NaCl-type SnAs
functional: r2SCAN
ΔEf: -0.1 eV/atom

cubic K2SiF6 [#225], at p = 9 GPa
functional: PBEsol
unit cell dimension a: 7.499 Å
mass per unit volume: 3.470 g/cm³
avg. NN distance rNN: 1.907 Å
shortest K–neighbor distance in the first coordination shell: 2.657 Å
longest center-to-vertex distance in the K coordination polyhedron: 2.657 Å
ΔV/V0: -19.83 %
expt.: K2SiF6 (K2PtCl6 type, Fm-3m) at ambient pressure: a = 8.17 Å; K2SiF6 (hieratite, Fm-3m) at ambient pressure: density = 2.75 g/cm³

alpha-Na3PO4
functional: r2SCAN
mass per unit volume: 2.69 g/cm³
energy above the lowest-energy combination of other phases: 33 meV per atom
E_coh per atom: 4.59 eV/atom
expt.: cohesive energy = 3550.7 kJ/mol (enthalpy of atomisation at 298.15 K)

lithium ruthenium germanide (LiRuGe) [#164]
functional: a learned potential, on a structure that the potential relaxed and DFT didn't
mean atomic volume of the structure optimised with a machine-learned potential and not with DFT: 13.20 A^3/atom
E_f (MLIP energy and geometry, not DFT-relaxed): -0.266 eV/atom
MLIP energy above competing phases (MLIP-relaxed structure, no DFT relaxation): 46 meV per atom

BiSbSe3 [#160], sheet, 2-layer stack
functional: PBE+D3(BJ)
cleavage energy Ecl: 0.4 J/m^2

potassium molybdenum sulfide (KMo3S6) [#189]
functional: r²SCAN+rVV10
remark: the magnetic order is undecided
total magnetic moment per atom: 0.0 μ_B/atom

Y2Cu2SnSi [P3m1]
functional: r2SCAN
total magnetic moment per atom: 0.0 μ_B/atom

zinc-blende GaAs [F-43m], at 1 GPa
functional: GFN1-xTB (tight binding)
volume: 24 A^3/atom
expt.: GaAs (F-43m) at ambient pressure: volume = 22.59 Å³/atom (diffraction)

thallium indium telluride (Tl5InTe3) [#157]
functional: HSE06
computed electronic band gap: 0.1 eV

AgRhS2 [R-3m]
functional: r2SCAN
mh* along the heaviest direction: 1.70 mₑ
m*_DOS,h: 5.70 mₑ
VB1–VB2 splitting at the VBM: 0.13 eV
smallest energy separation to the next band among states near the valence band maximum: 0.02 eV
electron–hole directional contrast: 1.5
average effective mass of the heavier carrier: 1.31 mₑ

intermetallic Li5Sn2 [#166]
functional: LDA
density of electronic states g(E) within roughly 0.2 eV on either side of the Fermi level: 0.162 states/eV per atom

ilmenite-type MnGeO3, double counting: following, kelvin: 600
functional: PBEsol+DMFT at 600 K
proportion of states on the magnetic ions at the poorer edge of the DMFT band gap, defined as 0 if the gap is absent or set by a broad band: 0.0 %
mean persistent Mn moment (DMFT): 4.9 Bohr magnetons

rock-salt CaSe
functional: LDA
compression modulus: 57 GPa
expt.: bulk modulus = 51 GPa (equation of state)

ordered CuI0.5Cl0.5 [#164]
functional: HSE06
computed direct band gap: 2.37 eV

gadolinium thallium germanide (GdTl8Ge) [#63]
functional: r2SCAN
mass per unit volume: 10.78 g/cm³
energy above the lowest-energy combination of other phases: 37 meV per atom
E_coh per atom: 2.60 eV/atom
density of states at the Fermi energy: 0.48 per eV per atom

RuVSbO6 [#102]
functional: r2SCAN
mass per unit volume: 6.31 g/cm³
E_coh per atom: 5.17 eV/atom
density of states at the Fermi energy: 0.22 per eV per atom

ordered CdSe0.25S0.75 [#8]
functional: PBEsol
average distance d_avg from Se to the 4 nearest atoms: 2.614 Å
average distance d_avg from S to the 4 nearest atoms: 2.535 Å

barium cadmium telluride (Ba2CdTe) [#225]
functional: r²SCAN+rVV10
total magnetic moment per atom: 0.0 μ_B/atom

LiMnTe2 [P3m1]
functional: PBE
computed electronic band gap: 0.0 eV

cubic AlP, biaxial ε∥ = -2%, (001) plane
functional: GW (G₀W₀@PBE)
computed Eg (direct): 4.292 eV
expt.: unstrained AlP (F-43m): smallest direct gap = 3.55 eV (300 K)

rhombohedral Bi2Se3 [R-3m], sheet, 3 layers
functional: SevenNet-l3i5+D3(BJ) (machine-learned potential)
cleavage energy Ecl: 0.4 J/m^2

Mg2ZnMoO6 [R3]
functional: r²SCANh
computed electronic band gap: 3.4 eV

zirconium tungsten nitride (Zr3WN4) [#221]
functional: LDA
density of electronic states g(E) within roughly 0.2 eV on either side of the Fermi level: 0.478 states/eV per atom

Sr3CaSi2S8 [P1]
functional: r2SCAN
G: 18.9 GPa
elastic modulus: 48 GPa

Co2ZrSi2 [I4/mmm]
functional: PBEsol
compression modulus: 200 GPa

sodium lithium telluride (NaLiTe) [#194], without spin polarization
functional: r2SCAN
compression modulus: 23 GPa

Co2Ni2Zn [I4/mmm], u: 6.0, double counting: fixed, kelvin: 600
functional: PBEsol+DMFT at 600 K with U = 6 eV and a fixed double counting, paramagnetic
PM-state E_gap (DMFT): 0.0 eV
DFT+DMFT mass enhancement factor: 2.1
DMFT Sommerfeld coefficient per mole of formula units: 61.1 mJ/(mol K²)
DMFT long-time local moment along one axis in the paramagnetic state, maximum over sites: 0.9 Bohr magnetons
maximum DMFT instantaneous local moment √⟨m_z²⟩: 1.66 Bohr magnetons

CaAcN3 [Cm]
functional: PBEsol
total magnetic moment per atom: 0.0 μ_B/atom

lanthanum boride (LaB6) [#221]
functional: r²SCAN, fully quasi-harmonic
orientationally averaged coefficient of linear thermal expansion αL at 300 K from fully quasiharmonic r²SCAN calculations: 5.3 10⁻⁶/K
expt.: linear thermal expansion coefficient = 6.4 10⁻⁶/K (mean from 293 K to between 773 and 1073 K, X-ray lattice constants)

intermetallic TiTaWAl5 [#123]
functional: r²SCAN+SOC
volume: 16 A^3/atom

AlB2-type ScB2
functional: PBEsol
compression modulus: 201 GPa
expt.: bulk modulus = 196 GPa (powder, high-pressure X-ray diffraction)

WC-type NbN [P-6m2]
functional: SevenNet-l3i5 (machine-learned potential)
lowest q = 0 optical phonon frequency ν_opt (minus sign if imaginary): 434.0 cm^-1